DFT results

## Mg<sub>30</sub>CdZnO<sub>32</sub> (#123), temp. 600 K
r²SCAN results
lattice thermal conductivity along the a axis: 11 W/m-K
b-axis lattice thermal conductivity: 11 W/m-K
κ<sub>ph</sub> ∥ c: 12 W/m-K

## K2CaZrSe4 (P2/m), at 600 K
r2SCAN+rVV10 results
lattice thermal conductivity along the a axis: 1.5 W/m-K
b-axis lattice thermal conductivity: 1.9 W/m-K
κ<sub>ph</sub> ∥ c: 1.1 W/m-K

## Ca<sub>3</sub>SbBO<sub>3</sub> (#194), temp. 300 K
r²SCAN results
lattice thermal conductivity: 2.7 W/m-K
isotopically pure κ<sub>ph</sub>: 2.8 W/m-K
phonon thermal conductivity for a grain size of 100 nm: 2.0 W/m-K
thermal diffusivity α (lattice only): 1.6 mm²/s
C<sub>V</sub> per unit volume: 1.75 MJ/(m³ K)
heat-capacity-weighted phonon–phonon linewidth in per cent of frequency: 4.2

## olivine-type Mn<sub>2</sub>SnSe<sub>4</sub>, temp. 300 K
r2SCAN+rVV10 results
lattice thermal conductivity along the a axis: 0.86 W/m-K
b-axis lattice thermal conductivity: 1.3 W/m-K
κ<sub>ph</sub> ∥ c: 1.6 W/m-K

## K<sub>2</sub>Zn<sub>3</sub>O<sub>4</sub> (#15), temp. 300 K
r²SCAN results
lattice thermal conductivity along the a axis: 2.1 W/m-K
b-axis lattice thermal conductivity: 2.3 W/m-K
κ<sub>ph</sub> ∥ c: 3.5 W/m-K

## Ca<sub>2</sub>Zr<sub>3</sub>O<sub>8</sub> (#12), temp. 300 K
r²SCAN results
lattice thermal conductivity along the a axis: 5.0 W/m-K
b-axis lattice thermal conductivity: 6.8 W/m-K
κ<sub>ph</sub> ∥ c: 7.4 W/m-K

## CoCr<sub>2</sub>SeS<sub>3</sub> (#44), temp. 300 K
r²SCAN results
lattice thermal conductivity: 17 W/m-K
isotopically pure κ<sub>ph</sub>: 18 W/m-K
phonon thermal conductivity for a grain size of 100 nm: 6.8 W/m-K
thermal diffusivity α (lattice only): 8.4 mm²/s
C<sub>V</sub> per unit volume: 2.05 MJ/(m³ K)
heat-capacity-weighted phonon–phonon linewidth in per cent of frequency: 0.53

## InAlWO6 (P-31c), at 600 K
r²SCAN results
lattice thermal conductivity along the a axis: 4.3 W/m-K
b-axis lattice thermal conductivity: 4.3 W/m-K
κ<sub>ph</sub> ∥ c: 3.8 W/m-K

## BaTi<sub>2</sub>F<sub>10</sub> (#15), temp. 300 K
r²SCAN results
lattice thermal conductivity: 1.2 W/m-K
isotopically pure κ<sub>ph</sub>: 1.2 W/m-K
phonon thermal conductivity for a grain size of 100 nm: 1.1 W/m-K
thermal diffusivity α (lattice only): 0.48 mm²/s
C<sub>V</sub> per unit volume: 2.47 MJ/(m³ K)
heat-capacity-weighted phonon–phonon linewidth in per cent of frequency: 6.4

## TeSe (#1), temp. 600 K
r2SCAN+rVV10 results
lattice thermal conductivity along the a axis: 0.65 W/m-K
b-axis lattice thermal conductivity: 0.58 W/m-K
κ<sub>ph</sub> ∥ c: 1.3 W/m-K

## Li<sub>2</sub>Cu<sub>3</sub>(SeO<sub>3</sub>)<sub>2</sub>(SeO<sub>4</sub>)<sub>2</sub> (#15), temp. 600 K
r²SCAN results
lattice thermal conductivity: 1.2 W/m-K
isotopically pure κ<sub>ph</sub>: 1.2 W/m-K
phonon thermal conductivity for a grain size of 100 nm: 1.1 W/m-K
thermal diffusivity α (lattice only): 0.40 mm²/s
C<sub>V</sub> per unit volume: 2.96 MJ/(m³ K)
heat-capacity-weighted phonon–phonon linewidth in per cent of frequency: 6.0

## Ag2AlCr2S6 (C2/m), at 300 K
r²SCAN results
lattice thermal conductivity: 6.1 W/m-K
isotopically pure κ<sub>ph</sub>: 6.1 W/m-K
phonon thermal conductivity for a grain size of 100 nm: 4.1 W/m-K
thermal diffusivity α (lattice only): 3.3 mm²/s
C<sub>V</sub> per unit volume: 1.81 MJ/(m³ K)
heat-capacity-weighted phonon–phonon linewidth in per cent of frequency: 5.3

## BaAu2GeS4 (C2221), at 600 K
r²SCAN results
lattice thermal conductivity along the a axis: 0.92 W/m-K
b-axis lattice thermal conductivity: 0.36 W/m-K
κ<sub>ph</sub> ∥ c: 0.33 W/m-K

## CaMg<sub>3</sub>Si<sub>4</sub>O<sub>12</sub> (#5), temp. 300 K
r²SCAN results
lattice thermal conductivity along the a axis: 4.9 W/m-K
b-axis lattice thermal conductivity: 4.1 W/m-K
κ<sub>ph</sub> ∥ c: 8.3 W/m-K

## ScAlCr<sub>2</sub>O<sub>6</sub> (#146), temp. 300 K
r2SCAN+U results
lattice thermal conductivity: 21 W/m-K
isotopically pure κ<sub>ph</sub>: 21 W/m-K
phonon thermal conductivity for a grain size of 100 nm: 11 W/m-K
thermal diffusivity α (lattice only): 7.1 mm²/s
C<sub>V</sub> per unit volume: 2.96 MJ/(m³ K)
heat-capacity-weighted phonon–phonon linewidth in per cent of frequency: 0.84

## In2Te5 (I4/m), at 300 K
r2SCAN+rVV10 results
lattice thermal conductivity along the a axis: 2.2 W/m-K
b-axis lattice thermal conductivity: 2.2 W/m-K
κ<sub>ph</sub> ∥ c: 3.1 W/m-K
measured: In2Te5 (C2/c): thermal conductivity 0.916 W/(m K) (in the basal plane, 300 K, less the electrons' part, PPMS two-probe thermal transport), thermal conductivity 0.411 W/(m K) (along c, 300 K, less the electrons' part, PPMS two-probe thermal transport)

## FeTh2S5 (C2/c), at 600 K
r²SCAN results
lattice thermal conductivity: 1.1 W/m-K
isotopically pure κ<sub>ph</sub>: 1.1 W/m-K
phonon thermal conductivity for a grain size of 100 nm: 0.93 W/m-K
thermal diffusivity α (lattice only): 0.58 mm²/s
C<sub>V</sub> per unit volume: 1.88 MJ/(m³ K)
heat-capacity-weighted phonon–phonon linewidth in per cent of frequency: 6.8

## LaNiB<sub>3</sub>O<sub>7</sub> (#67), temp. 600 K
r2SCAN+U results
lattice thermal conductivity along the a axis: 6.3 W/m-K
b-axis lattice thermal conductivity: 6.7 W/m-K
κ<sub>ph</sub> ∥ c: 5.2 W/m-K

## PtF<sub>4</sub> (#43), temp. 300 K
r²SCAN results
lattice thermal conductivity: 3.9 W/m-K
isotopically pure κ<sub>ph</sub>: 3.9 W/m-K
phonon thermal conductivity for a grain size of 100 nm: 2.7 W/m-K
thermal diffusivity α (lattice only): 1.5 mm²/s
C<sub>V</sub> per unit volume: 2.60 MJ/(m³ K)
heat-capacity-weighted phonon–phonon linewidth in per cent of frequency: 2.4

## cotunnite HfO<sub>2</sub> (#62), temp. 600 K
r²SCAN results
lattice thermal conductivity: 4.0 W/m-K
isotopically pure κ<sub>ph</sub>: 4.0 W/m-K
phonon thermal conductivity for a grain size of 100 nm: 3.6 W/m-K
thermal diffusivity α (lattice only): 1.0 mm²/s
C<sub>V</sub> per unit volume: 3.85 MJ/(m³ K)
heat-capacity-weighted phonon–phonon linewidth in per cent of frequency: 4.7

## CsYbS<sub>2</sub> (#194), temp. 600 K
r2SCAN+rVV10 results
lattice thermal conductivity: 2.2 W/m-K
isotopically pure κ<sub>ph</sub>: 2.2 W/m-K
phonon thermal conductivity for a grain size of 100 nm: 1.8 W/m-K
thermal diffusivity α (lattice only): 1.5 mm²/s
C<sub>V</sub> per unit volume: 1.47 MJ/(m³ K)
heat-capacity-weighted phonon–phonon linewidth in per cent of frequency: 2.3

## Ba<sub>3</sub>LaScS<sub>6</sub> (#167), temp. 300 K
r2SCAN+rVV10 results
lattice thermal conductivity: 2.1 W/m-K
isotopically pure κ<sub>ph</sub>: 2.1 W/m-K
phonon thermal conductivity for a grain size of 100 nm: 1.4 W/m-K
thermal diffusivity α (lattice only): 1.5 mm²/s
C<sub>V</sub> per unit volume: 1.43 MJ/(m³ K)
heat-capacity-weighted phonon–phonon linewidth in per cent of frequency: 2.1

## SrAl<sub>2</sub>C<sub>2</sub> (#164), temp. 600 K
r²SCAN results
lattice thermal conductivity: 9.0 W/m-K
isotopically pure κ<sub>ph</sub>: 9.1 W/m-K
phonon thermal conductivity for a grain size of 100 nm: 6.1 W/m-K
thermal diffusivity α (lattice only): 3.3 mm²/s
C<sub>V</sub> per unit volume: 2.71 MJ/(m³ K)
heat-capacity-weighted phonon–phonon linewidth in per cent of frequency: 2.1

## SmPO<sub>4</sub> (#14), temp. 600 K
r²SCAN results
lattice thermal conductivity along the a axis: 2.3 W/m-K
b-axis lattice thermal conductivity: 1.9 W/m-K
κ<sub>ph</sub> ∥ c: 2.1 W/m-K

## C<sub>2</sub>H<sub>3</sub>K<sub>2</sub>O<sub>5</sub>P (#14), temp. 300 K
r2SCAN+rVV10 results
lattice thermal conductivity along the a axis: 1.1 W/m-K
b-axis lattice thermal conductivity: 0.85 W/m-K

## Ag<sub>2</sub>CdSiTe<sub>2</sub>Se<sub>2</sub> (#42), temp. 300 K
r2SCAN+rVV10 results
lattice thermal conductivity along the a axis: 0.56 W/m-K
b-axis lattice thermal conductivity: 0.54 W/m-K
κ<sub>ph</sub> ∥ c: 0.33 W/m-K

## K<sub>2</sub>ReH<sub>9</sub> (#189), temp. 300 K
r²SCAN results
lattice thermal conductivity: 1.1 W/m-K
isotopically pure κ<sub>ph</sub>: 1.1 W/m-K
phonon thermal conductivity for a grain size of 100 nm: 0.97 W/m-K
thermal diffusivity α (lattice only): 0.74 mm²/s
C<sub>V</sub> per unit volume: 1.54 MJ/(m³ K)
heat-capacity-weighted phonon–phonon linewidth in per cent of frequency: 7.1

## CaGeO<sub>3</sub> wollastonite (#2), temp. 300 K
r²SCAN results
lattice thermal conductivity: 2.7 W/m-K
isotopically pure κ<sub>ph</sub>: 2.7 W/m-K
phonon thermal conductivity for a grain size of 100 nm: 2.0 W/m-K
thermal diffusivity α (lattice only): 1.3 mm²/s
C<sub>V</sub> per unit volume: 2.16 MJ/(m³ K)
heat-capacity-weighted phonon–phonon linewidth in per cent of frequency: 3.9

## SrI<sub>2</sub> (#62), temp. 300 K
r2SCAN+rVV10 results
lattice thermal conductivity: 0.98 W/m-K
isotopically pure κ<sub>ph</sub>: 0.98 W/m-K
phonon thermal conductivity for a grain size of 100 nm: 0.72 W/m-K
thermal diffusivity α (lattice only): 1.0 mm²/s
C<sub>V</sub> per unit volume: 0.97 MJ/(m³ K)
heat-capacity-weighted phonon–phonon linewidth in per cent of frequency: 3.5

## CaCoP2O7 (P-1), at 600 K
r2SCAN+U results
lattice thermal conductivity: 1.4 W/m-K
isotopically pure κ<sub>ph</sub>: 1.4 W/m-K
phonon thermal conductivity for a grain size of 100 nm: 1.4 W/m-K
thermal diffusivity α (lattice only): 0.45 mm²/s
C<sub>V</sub> per unit volume: 3.13 MJ/(m³ K)
heat-capacity-weighted phonon–phonon linewidth in per cent of frequency: 7.6

## P-phase Cu<sub>2</sub>MoS<sub>4</sub>, temp. 300 K
r2SCAN+rVV10 results
lattice thermal conductivity along the a axis: 10 W/m-K
b-axis lattice thermal conductivity: 10 W/m-K
κ<sub>ph</sub> ∥ c: 1.7 W/m-K

## B20 RuSi, temp. 300 K
r²SCAN results
lattice thermal conductivity: 16 W/m-K
isotopically pure κ<sub>ph</sub>: 17 W/m-K
phonon thermal conductivity for a grain size of 100 nm: 9.1 W/m-K
thermal diffusivity α (lattice only): 5.8 mm²/s
C<sub>V</sub> per unit volume: 2.74 MJ/(m³ K)
heat-capacity-weighted phonon–phonon linewidth in per cent of frequency: 0.66